Laboratory data

formula & method & volume of the conventional unit cell [Å³] \\
\hline
N2 (α, Pa-3, Z = 4, 15 K) & experiment & 181.3 \\
WGe2 (β, MoSi2 type, I4/mmm, 6 atoms per cell, synthesised at high pressure) & experiment & 90.3 \\
Sb2S3 (Pnma, Z = 4, 300 K, powder XRD) & experiment & 487.1 \\
BaNaP3H6O12 (P-1, 46 atoms per cell, diffraction) & experiment & 546.4 \\